Calculated properties

Compound  Symmetry  System  Functional  Remark  Result  expt.
Hg3SSeTe  P3m1, No. 156  -  PBEsol  -  softest optical mode frequency at q = 0 (negative if unstable) 17.53 cm-1  -
La-Pd-Au-Sn compound La2Pd4AuSn3  P-4m2, No. 115  -  r2SCAN  -  unscreened Drude plasma frequency ħω_p 4.19 eV; minimum unscreened ħω_p over polarizations 3.15 eV; lowest bulk plasmon energy 11.40 eV; negative of the ratio of the real to the imaginary part of the permittivity at 633 nm 0.27; solar energy absorption of an opaque layer 41 %; visible transmittance T_vis at a film thickness of 10 nm 37 %  -
anti-bixbyite Be3N2  -  conduction-band electrons  r2SCAN+SOC  -  maximum PF/τ at room temperature 5.3 ×10¹⁰ W/(m K² s); maximum PF/τ at 600 K 18 ×10¹⁰ W/(m K² s); maximum PF/τ at 900 K 36 ×10¹⁰ W/(m K² s)  -
HgAg2SiTeSe3  Cm, No. 8  -  r2SCAN+rVV10  -  hole effective mass along [010] 0.36 m0; effective mass of holes at 25° to the bc-plane normal 1.7 m0; m* of holes at 25° from the c-axis 2.3 m0  -
interface of GaAs1−xPx (x = 0.125) with GaAs on GaAs(001)  -  -  HSE06+SOC  -  conduction band offset (second layer relative to the first layer) -0.0641 eV; valence band offset (first layer relative to the second layer) -0.0335 eV; calculated band gap of the first layer 1.40 eV; calculated band gap of the second layer 1.30 eV  -
Sr2AsBr  I41/amd, No. 141  -  SOGGA  -  average volume per atom 31.1 Å3/atom  -
CoZnSr2O2S2  P3m1, No. 156  -  r2SCAN  -  Vzz at the Zn nucleus -7.12 ×10²¹ V/m²; EFG asymmetry parameter η at the Zn site 0.00; Zn quadrupolar coupling constant CQ (absolute value) 21.0 MHz; position of the highest-frequency peak in the zinc NQR spectrum 6.30 MHz; Vzz at the Co nucleus 2.83 ×10²¹ V/m²; EFG asymmetry parameter η at the Co site 0.31  -
C14H12N2O6Zn  C2/c, No. 15  -  r2SCAN+rVV10  -  Zn quadrupolar coupling constant CQ (absolute value) 23.7 MHz; position of the highest-frequency peak in the zinc NQR spectrum 7.12 MHz  -
zinc gold fluoride (ZnAu2F8)  P21/c, No. 14  neutral missing Zn atom (v_Zn), in the zinc-rich limit  r2SCAN  -  defect formation energy (no ionic relaxation) 8.75 eV; variation of the total magnetic moment 2 μB  -
GaAgSiS4  I-4, No. 82  substitutional Mg on the Ga site (Mg_Ga)  HSE06  further charges may be stable  (0/-) level relative to the valence band maximum 0.36 eV; (0/-) level's depth below the conduction band minimum 3.20 eV  -
Pd3AgCu2  P4/mmm  neutral Ag-on-Cu antisite, 24-atom cell, from the pure elements  rev-vdW-DF2  doubtful: it includes the strain energy of another functional's geometry  defect formation energy 0.67 eV  -
MoAl5  P6322  -  HSE06+SOC  -  undoped conductivity σ along lattice vector a divided by scattering time τ at room temperature 340 ×10¹⁸ per Ω m s; undoped conductivity σ along lattice vector a divided by scattering time τ at 600 K 340 ×10¹⁸ per Ω m s; undoped conductivity σ along lattice vector a divided by scattering time τ at 900 K 340 ×10¹⁸ per Ω m s; c-axis electrical conductivity per relaxation time σ/τ of the undoped material at room temperature 310 ×10¹⁸ per Ω m s; c-axis electrical conductivity per relaxation time σ/τ of the undoped material at 600 K 310 ×10¹⁸ per Ω m s; c-axis electrical conductivity per relaxation time σ/τ of the undoped material at 900 K 310 ×10¹⁸ per Ω m s  -
Mg-Ag-In compound Mg4Ag2In5  P2/m, No. 10  -  r2SCAN  -  PDOS(EF) of silver 4d orbitals per eV per atom of Ag 0.031; PDOS(EF) of indium 5s orbitals per eV per atom of In 0.098; PDOS(EF) of indium 5p orbitals per eV per atom of In 0.38  -
KNa2Au3P2  R-3m  +4.5% shear strain between [1-100] and [0001]  PET-MAD-S 1.6 (machine-learned potential)  -  softest optical mode frequency at q = 0 (negative if unstable) 42.22 cm-1  -
barium yttrium tantalum oxide (Ba2YTaO6)  C2/m, No. 12  -  DD-RSH-CAM  -  calculated band-gap energy 6.31 eV  Ba2YTaO6 (Fm-3m): band gap 4.6 eV (powder, diffuse reflectance)
CsOH·2H2O  Pca21, No. 29  substitutional Cl on the O site (Cl_O), 4a site (0.2, 0.19, 0.69), most favorable growth conditions for the defect  r2SCAN with HSE06 band edges  -  formation energy with the Fermi level at midgap 0.81 eV  -
calcium palladium fluoride (CaPd3F9)  Cc, No. 9  -  r2SCAN  -  elastic stiffness constant C46 4.7 GPa  -
HgCu2SiTe2Se2  C2, No. 5  missing Te atom (v_Te)  r2SCAN+rVV10 with HSE06 band edges  -  zero-phonon line for hole capture in charge state -1 0.50 eV; Franck–Condon shift for hole capture at charge -1 0.01 eV; peak photon energy emitted if hole capture by the -1 charge state is radiative 0.49 eV; spectral width of the emission at room temperature (h⁺ capture, initial q = -1) 0.05 eV  -
Sr-In-Sn compound Sr2InSn3  Cm, No. 8  -  r2SCAN  -  density of states at the Fermi level with spin-orbit coupling 0.45 per eV per atom  -
TbAgPb  P63mc  -  r2SCAN+SOC  The undoped crystal's own electrons and holes change the coefficient by 10 μV/K or more up to 10²⁰ per cm³ at 300 K, up to 10²⁰ at 600 K and up to 10²¹ at 900 K, and the second set's often at heavier doping and lower temperature too. Those values, of which some even have their sign reversed, hang on the overlap, and on giving electrons and holes the same relaxation time. r2SCAN can close a real gap. In the DFT code and without spin-orbit coupling, HSE06 gives these bands no gap  S (undoped, τ ∝ 1/DOS, 300 K) 6 uV/K; S (undoped, τ ∝ 1/DOS, 600 K) 16 uV/K; S (undoped, τ ∝ 1/DOS, 900 K) 19 uV/K  -
Sr2NiIrO6  Fm-3m  -  r2SCAN+U  -  minimum iridium–oxygen bond distance d_min 1.92 Å; minimum nickel–oxygen bond distance d_min 2.02 Å; minimum strontium–oxygen bond distance d_min 2.78 Å  -
WO3  Pm-3m  no spin  r2SCAN  -  formation energy from the elements -2.27 eV atom⁻¹  WO3 (ReO3 type, Pm-3m): formation enthalpy -843 kJ/mol
AlSb (110) covered by CuInTe2 (110)  -  -  r2SCAN+rVV10  -  valence band offset (film relative to the substrate) 0.21 eV  -
CaRbPO4  P21/m, No. 11  -  r2SCAN  -  electron DOS effective mass 0.51 m0; effective conduction band density of states (300 K) 9e+18 cm^-3; splitting between the lowest and second-lowest conduction bands 1.31 eV; valence-band hole effective mass 11 m0; mdh* 9.4 m0; effective DOS Nv (T = 300 K) 7.3e+20 cm^-3  -